Simulation summary

[r2SCAN] YCr2Al20 in Fd-3m: Y-projected ⟨ωph⟩ = 126 cm^-1, Cr-projected ⟨ωph⟩ = 231 cm^-1, Al-projected ⟨ωph⟩ = 244 cm^-1
[r²SCAN with HSE06 band edges] M-YTaO4 in C2/c, O vacancy, site 8f at 0.24 0.47 0.21, in the growth that favours it most: formation energy at the VBM for charge state +2 = -5.58 eV, formation energy at the VBM for charge state +1 = -2.14 eV, formation energy at the VBM for charge state 0 = 1.71 eV, formation energy at the VBM for charge state -1 = 6.83 eV, formation energy at the VBM for charge state -2 = 12.43 eV
[r²SCAN+U] Ra3TiTa2O9 in P-1: 3d-projected electron count per Ti site in the occupied bands = 2.4, band center ε_3d − E_VBM of occupied Ti states = -1.90 eV, 5d-projected electron count per Ta site in the occupied bands = 2.4, band center ε_5d − E_VBM of occupied Ta states = -6.23 eV, 2p-projected electron count per O site in the occupied bands = 5.0, band center ε_2p − E_VBM of occupied O states = -5.02 eV
[r²SCAN with HSE06 band edges] AgZnGaS3 in Cm, samarium substitutional on silver, in the growth that favours it most (remark: further charges may be stable): formation energy at the VBM for charge state +2 = 0.47 eV, formation energy at the VBM for charge state 0 = 3.58 eV
[r²SCAN+rVV10] melt-quenched amorphous indium tin gallium oxide (Sn/(In+Sn+Ga) = 0.33, Ga/(In+Sn+Ga) = 0.09) (remark: a learned potential made the glass; this method failed its lab check; its conductivities tend to be low): thermal conductivity (Allen-Feldman, 600 K) = 0.894 W/mK
[PET-OMat-S (machine-learned potential)] Na2HgSnCl6 in R3: Hill shear modulus = 5.85 GPa, Young's modulus (Voigt–Reuss–Hill average) = 16.24 GPa, C11 = 32.43 GPa, C12 = 20.37 GPa, C13 = 19.88 GPa, C33 = 33.86 GPa
[rev-vdW-DF2] Ba2PtCu in R3m: energy cost of exfoliation per unit area (ΔE_exf) = 29.8 meV/Å²
[r²SCAN+rVV10, against HSE06's band edges] Cd3W4Se8Cl6 in P312, H(i) defect: donor energy level below the bottom of the conduction band = 0.95 eV, acceptor CTL w.r.t. VBM = 1.08 eV, deepest defect transition level, from the nearer of the VBM and CBM = 0.95 eV, formation energy of H_i⁺ at the VBM = 0.70 eV
[HSE06 with r²SCAN's spin-orbit shift] vertical platinum diselenide/tin monosulfide heterostructure of monolayers: calculated band gap Eg of SnS = 2.13 eV, calculated band gap Eg of PtSe2 = 1.74 eV
[PBEsol] LiIO3 in P63: mean atomic volume = 12.9 Å^3/atom [experimental value: volume = 13.44 Å³/atom (diffraction)]
[SevenNet-l3i5 (machine-learned potential)] LaPdCu2 in R3m: heat of formation = -0.42 eV/atom
[r2SCAN] SrO2 in I4/mmm: highest lattice vibrational frequency = 929 cm^-1, phonon band center = 261 cm^-1, Debye temperature from the mean phonon frequency = 501 K, widest phononic band gap = 522 cm^-1, E_ZPE = 48.6 meV per atom, isochoric specific heat capacity (298 K) = 0.534 J/(g K)
[OFR2] Hf5Ge3 in P63/mcm, Au(Hf) defect (15-fold site), 1 in every 20 substituted: DOS near EF (about ±0.4 eV) = 0.494 states/eV per atom
[HSE06] beta-Ga2O3 in C2/m, F(O)–Cl(O) center: binding energy Eb for Cl(O)^{+} + F(O)^{+} → (Cl(O)–F(O))^{2+} (positive if bound) = -0.22 eV
[r²SCAN+rVV10] AcBr2F in R3m: 2p-projected electron count per F site in the occupied bands = 5.4, band center ε_2p − E_VBM of occupied F states = -4.20 eV
[Stillinger-Weber (force field)] ordered Cd0.8Zn0.2S0.2Se0.8 in R3m: compression modulus = 58 GPa
[r²SCAN+rVV10] P4/nmm HfSiS(001) on P42/mnm Ti2N(111): work per unit area to separate the interface into two free surfaces = 2.11 J/m2, shortest film–substrate distance = 2.34 Å, contact potential across the interface = 0.34 eV
[r²SCAN+U] LiMn2O4 in C2/m: avg. Bader vol. (Li) = 3.2 Å³, avg. Bader vol. (Mn) = 7.3 Å³, avg. Bader vol. (O) = 13.2 Å³
[r2SCAN] Ti2Pt3Zn2 in R-3m: partial DOS of Ti 3d states at EF per eV and Ti atom = 1.07, partial DOS of Pt 5d states at EF per eV and Pt atom = 0.22, partial DOS of Zn 3d states at EF per eV and Zn atom = 0.004
[r²SCAN+rVV10 with HSE06 band edges] NaPrTe2 in Fd-3m, I(Te) defect (remark: 4f levels left out): trap level Et − Ev (+/0) = 1.60 eV, donor ionization energy (+/0) = 0.02 eV
[r²SCAN+rVV10] RbTl2VSe4 in I-42m: energy above the hull (EAH) = 6 meV per atom, energy of cohesion = 3.50 eV/atom, density = 5.93 g/cc, formation energy with SOC = -0.808 eV/atom
[r2SCAN] Sc4IrAu2 in R-3m: calculated band gap = 0.00 eV
[r2SCAN] BaRu6O12 in P4/n: 5p-projected electron count per Ba site in the occupied bands = 5.9, barium 5p band centre (filled states only, Fermi level at zero) = -12.83 eV, 4d-projected electron count per Ru site in the occupied bands = 6.1, ruthenium 4d band centre (filled states only, Fermi level at zero) = -3.22 eV, 2p-projected electron count per O site in the occupied bands = 4.8, oxygen 2p band centre (filled states only, Fermi level at zero) = -5.11 eV
[r2SCAN] Nb2PdPt in Cmmm: imaginary dielectric function ε2 (interband only) at 0.5 eV = 39, imaginary dielectric function ε2 (interband only) at 0.75 eV = 35, imaginary dielectric function ε2 (interband only) at 1 eV = 37, imaginary dielectric function ε2 (interband only) at 1.25 eV = 44, imaginary dielectric function ε2 (interband only) at 1.5 eV = 42, imaginary dielectric function ε2 (interband only) at 2 eV = 27